According to DFT (r2SCAN), Y6SnAs3S2 (C2/m) has an ε_1 at 633 nm of 5.3 and an imaginary dielectric function ε_2(633 nm) of 6.7.
According to r2SCAN+rVV10 shifted to the HSE06 gap, C10H10Br2Cl4CuN2 (C2/c, no. 15) has a threshold energy for direct absorption of 1 per micrometer of 3.09 eV, a calculated optical absorption onset relative to E_g of 0.10 eV, a direct-transition absorption coefficient α(589 nm) of 0.00 per μm and a theoretical maximum power conversion efficiency of a 0.5 μm thick solar cell from direct absorption of 2.0 %.
According to r2SCAN with HSE06 band edges, a Li dopant on a Mg site (Li_Mg) in corundum-type Nb2Mg4O9 (Wyckoff position 4d (1/3, 2/3, 0.02)) (remark: further charges may be stable) has a trap level E_t − E_v (0/−1) of 1.15 eV and a trap depth E_c − E_t (0/−1) of 4.12 eV.
According to hybrid DFT (HSE06), ZnLa2O4 (I4/mmm, no. 139) has a θ_D from elastic constants of 404.8 K.
According to DFT (r2SCAN), AuBaSeF (Cmme, no. 67) has an enthalpy of formation of -2.25 eV atom⁻¹.
At the DFT (r2SCAN) level, Ga2MgSc (Cmcm, no. 63) shows a ρλ along the worst axis of 19.5 ×10⁻¹⁶ Ω m².
According to DFT (r2SCAN), CoMnLaP2 (I-4m2, no. 119) has a Drude plasma frequency of 1.85 eV, a root mean square (RMS) electron velocity on the Fermi surface of 2.05 ×10⁵ m/s, a ρ·λ of 32.8 ×10⁻¹⁶ Ω m², a smallest intraband plasma frequency of 1.60 eV, a largest principal value of ω_p of 2.28 eV and a ρ_0λ along the best axis of 22.9 ×10⁻¹⁶ Ω m².
According to hybrid DFT (HSE06), MoSi2C3 (I-4m2, no. 119) (remark: doubtful: it includes the strain energy of another functional's geometry) has an enthalpy of formation of 0.27 eV atom⁻¹.
According to DFT (r2SCAN), Ru3Y2Ge5 (Ibam, no. 72) has a stiffness matrix element C11 of 267 GPa, a stiffness matrix element C12 of 98.9 GPa, a stiffness matrix element C13 of 79.2 GPa, a stiffness matrix element C22 of 268 GPa, a stiffness matrix element C23 of 101 GPa and a stiffness matrix element C33 of 237 GPa.
According to hybrid DFT (HSE06), Sn5SSe2Te2 (R3m) (on the lattice of Pb5SSe2Te2) has a calculated minimum direct band gap of 0.511 eV.
At the DFT (r2SCAN) level, AlCo6Ti5 (Immm, no. 71) shows a stiffness matrix element C44 of 106 GPa, a stiffness matrix element C55 of 94.5 GPa and a stiffness matrix element C66 of 106 GPa.
At the PBEsol+D3(BJ) level, AlSiS3 (C2/m, no. 12) (remark: doubtful: it includes the strain energy of another functional's geometry) shows an enthalpy of formation of -0.80 eV atom⁻¹.
According to r2SCAN+U shifted to the HSE06 gap, MnCo3Li2O8 (C2/m, no. 12) has a RI (long-wavelength limit) of 2.43, an electronic contribution to the dielectric constant of 5.90, an index of refraction n for 589 nm light of 2.63, a Δn(λ → ∞) of 0.154, a double refraction for 589 nm light of 0.262 and a threshold energy for direct absorption of 1 per micrometer of 2.62 eV.
At the r2SCAN+rVV10 level, NbMnTl6S8 (P-43m, no. 215) shows a Tl 6s orbital occupancy per atom of 1.8, a VBM-referenced center of mass of the occupied Tl 6s partial DOS of -5.09 eV, a Tl 6p orbital occupancy per atom of 1.0, a Mn 3d orbital occupancy per atom of 5.4, a VBM-referenced center of mass of the occupied Mn 3d partial DOS of -3.61 eV and a Nb 4d orbital occupancy per atom of 3.8.
At the DFT (r2SCAN) level, AlCr2C MAX phase shows a relative volume increase due to zero-point motion of 0.88 % of volume, an equilibrium volume at 300 K of 11.42 Å³/atom, a mass density at 300 K of 5.20 g/cm^3, a static-lattice bulk modulus of 161 GPa, a bulk modulus at 0 K of 156 GPa and a bulk modulus at 300 K of 153 GPa. Measurements on AlCr2C (P63/mmc) find a density of 5.24 g/cm³ (211 MAX phase) and a bulk modulus of 166 GPa (compression in a diamond-anvil cell).
According to hybrid DFT (HSE06), Al4Mo2Sc (I4/mmm, no. 139) (remark: doubtful: it includes the strain energy of another functional's geometry) has an enthalpy of formation of -0.42 eV atom⁻¹.